Crystal	Symmetry	Case	Theory	Result	experimental value
In₃NAsSb	P3m1	-1% uniaxial strain along [1-100]	MACE-MPA-0 (machine-learned potential)	strain energy Es 0.325 meV atom⁻¹; uniaxial stress (+ tensile, − compressive) -0.405 GPa	-
Ba(OCN)I	Pnma	positive charge carriers (holes)	r²SCAN + SOC	S (900 K, doping 1e+18 cm⁻³) 744 μV/K; S (900 K, doping 1e+19 cm⁻³) 546 μV/K; S (900 K, doping 1e+20 cm⁻³) 348 μV/K; S (900 K, doping 1e+21 cm⁻³) 155 μV/K	-
Y₂Ir₄GaGe₃	P-4m2	-	r²SCAN	E_f -0.85 eV atom⁻¹	-
Y(CH₃ON)₂(HCO₂)₃	C2	-	r²SCAN	maximum phonon wavenumber 3561 cm-1; maximum longitudinal phonon frequency at the Gamma point 3561 cm-1; DOS-weighted average phonon frequency ωav 991 cm-1; first-moment Debye temperature 1901 K; max. phononic bandgap width 1214 cm-1; zero-point energy correction 184.3 meV atom⁻¹	-
TiOCl	Pmmn	-	rVV10	Ti spin moment 0.00 μB	-
PdAsSe	P2₁/c	-	r²SCAN	average QTAIM charge of Pd 0.05 e; average QTAIM charge of As 0.27 e; average QTAIM charge of Se -0.32 e	-
C14H12O2S2	P-1	-	r²SCAN+rVV10	distance to the convex hull 227 meV atom⁻¹; E_coh 5.00 eV atom⁻¹; theoretical density 1.57 g/cm3	-
fluorite CaF₂	-	+2% uniaxial strain along [110]	HSE06	calculated direct gap Eg,dir 9.627 eV	unstrained CaF2 (Fm-3m): smallest direct gap = 12.1 eV (far-UV reflectance)